The first ionization energy of hydrogen is 13.60 eV.

For oxygen, the first ionization energy is 13.62 eV.

The first ionization energy of thorium is 6.31 eV.

Helium's first ionization energy is 24.59 eV.

Iron has a first ionization energy of 7.90 eV.

The element Cm has a first ionization energy of 5.99 eV.

The element Cf has a first ionization energy of 6.28 eV.

Thulium's first ionization energy is 6.18 eV.

Iridium has a first ionization energy of 8.97 eV.

For ytterbium, the first ionization energy is 6.25 eV.